With r²SCAN+U, we obtain for the silver zinc chromium fluoride AgZnCrF₆ (No. 163) a √⟨u_c²⟩ of F at 298 K of 0.152 Å and a root mean square atomic displacement (F, ⊥ c, 298 K) of 0.131 Å.

Calculations on a tin substitutional on gallium in indium gallium zinc oxide (No. 160) (in the growth regime where the defect forms most readily) with r²SCAN with HSE06 band edges (remark: further charges may be stable) yield an E_form at the VBM (q = +1) of -2.11 eV.

Calculations on the magnesium cadmium selenide Mg₂CdSe₃ (No. 9) with strained cells' stresses (r²SCAN) yield a P-wave modulus M as provided to AMSET of 72 GPa.

With r²SCAN+SOC, we obtain for BaCuSeF (No. 129) an equilibrium electron-hole pair density of the undoped crystal at 900 K of 2.9e+15 cm^-3.

With r²SCAN+rVV10, we obtain for ordered RuI₂.₅Cl₀.₅ (No. 38) a colour parameter L* of 64, a CIELAB red-green coordinate a* of -5, a b* value of 5 and a colour coordinate C* (CIELAB) of 7.

Calculations on sodium hexabromorhenate (No. 14) with r²SCAN+rVV10 yield a largest atom-resolved magnetic moment of 1.98 Bohr magnetons, a magnetisation μ_0M of 0.00 T and an energy change from FM to the most stable non-FM ordering of -12 meV per magnetic atom.

With DFT-r2SCAN, we obtain for the hafnium gold antimonide Hf₄AuSb (No. 12) a Re(ε) at 633 nm of 4.2 and an imaginary part of the relative permittivity at 633 nm of 21.

With r²SCAN+rVV10 with HSE06 band edges, we obtain for a SnO₂(100)/Sr₂Ta₂O₇(010) heterostructure a valence band offset of SnO₂ with respect to Sr₂Ta₂O₇ of -1.44 eV and a conduction band offset of SnO₂ with respect to Sr₂Ta₂O₇ of -2.94 eV.

With DFT-r2SCAN, we obtain for lead chromate (No. 14) a B_0 of 48 GPa. As measured, it has a bulk modulus of 57 GPa (powder, 295 K, X-ray diffraction in a diamond cell).

With r²SCAN shifted to the HSE06 gap, we obtain for NaEuPO₄ (No. 63) a theoretical absorption onset relative to the band gap of 0.49 eV, an energy at which direct absorption first reaches 10 per micrometre of 3.33 eV, an α_direct at λ = 589 nm of 0.00 per μm and an ideal solar conversion efficiency of a 0.5 micron thick PV cell without phonon-assisted absorption of 6.1 %.

With DFT (LDA), we obtain for the palladium gallium germanide Pd₂Ga₂Ge (No. 164) an E_f of -0.44 eV per atom.

Calculations on Ag₂InBS₄(102) surface (No. 82) with DFT-r2SCAN yield a specific surface energy of 0.41 J m-2.